Computed values

DFT-r2SCAN gives Ti2GeSi (space group P21/m) a calculated band gap of 0.00 eV.

r2SCANh predicts that MgSnP2 (space group I-42d) has a calculated band gap of 2.29 eV.

DFT-r2SCAN gives Br2Cl2Li2Mn (space group Pmm2) (m/n superlattice, m = 2, n = 2) a calculated band gap of 2.90 eV.

DFT-HSE06 gives CrNpO6Sr (space group P-31c) a calculated band gap of 2.34 eV.

SCAN+rVV10 predicts that double perovskite barium indium tantalate has a calculated band gap of 4.76 eV.

DD-RSH-CAM predicts that rutile MgF2 (space group P42/mnm) (on the r2SCAN structure) has a calculated band gap of 14.24 eV. When it is measured, the band gap is 12.0 eV.

DFT-HSE06 predicts that tristrontium magnesium disilicate (Sr3MgSi2O8) (space group P-3m1) has a calculated band gap of 6.58 eV. In experiments on Sr3MgSi2O8 (monoclinic P21/a, P21/c), the band gap is 5.96 eV (powder, diffuse reflectance spectroscopy).

r2SCAN+rVV10 gives CsHPo (space group Amm2) a calculated band gap of 0.00 eV.

DFT-HSE06 gives CsLiCuBr4 (space group P-1) a calculated band gap of 2.03 eV.

DFT-HSE06 predicts that CoAgSn2 (space group P-3m1) has a calculated band gap of 0.00 eV.

r2SCAN+SOC predicts that CaCu2Si (space group P6_3/mmc) has a calculated band gap of 0.00 eV.

MS2 gives Ag2As2Ca (space group P-3m1) a calculated band gap of 0.00 eV.

DFT-HSE06 gives CrO5P (space group P-1) a calculated band gap of 3.42 eV.

r2SCANh predicts that O12ReSc6 (space group R-3) has a calculated band gap of 1.46 eV.

DFT-HSE06 predicts that KNi2O4 (space group P-1) has a calculated band gap of 2.10 eV.

DFT-HSE06 gives ZnC4O4·2H2O (space group C2/c) a calculated band gap of 5.47 eV.

DFT-HSE06 predicts that Al2As6Sr5 (space group Pbam) has a calculated band gap of 0.83 eV.

DFT-HSE06 predicts that Cu3PSe4 (space group Pmn21) has a calculated band gap of 1.13 eV. In the lab, it shows a band gap of 1.35 eV (optical band gap).

DFT-HSE06 gives Na4Si2SrTe6 (space group C2) a calculated band gap of 2.66 eV.

r2SCAN+SOC gives BaCu2Si2Sr (space group P-3m1) a calculated band gap of 0.00 eV.

DFT-HSE06 gives Br3Cs2O2Rb5 (space group I4/mmm) a calculated band gap of 1.95 eV.

r2SCANh predicts that wurtzite beryllium selenide has a calculated band gap of 4.28 eV. As measured, BeSe (F-43m) has a band gap of 4.2 eV.

DFT-r2SCAN predicts that Sc4In2O9 (space group P-3c1) has a calculated band gap of 4.34 eV.

DFT-r2SCAN predicts that Y2ScZn3 (space group P4/mmm) has a calculated band gap of 0.00 eV.

vdW-DF-cx predicts that BaSSbSe2 (space group P2_1/c) has a calculated band gap of 0.00 eV.

HSE12s gives AlCu2InSe3Te (space group P1) a calculated band gap of 1.57 eV.

DFT (LDA) gives the (101) face of BiCsSr (space group P4/nmm) (d_slab = 9.6 Å) a calculated band gap of 0.66 eV.

DFT-HSE06 gives AgBaFeGdO5 (space group P4mm) a calculated band gap of 0.21 eV.

GW (G0W0@r2SCAN) gives BaTe3Zr (space group Pnma) (start: r²SCAN) a calculated band gap of 0.17 eV.

DD-r2SCANH predicts that CaCl6CsSb (space group P312) (ε_biax = -0.5% in the (0001) plane) has a calculated band gap of 5.99 eV.

DFT-HSE06 predicts that Ba6Ir5O16 (space group Cmce) has a calculated band gap of 0.36 eV.

TASK gives S4TiW (space group P-6m2) a calculated band gap of 0.00 eV.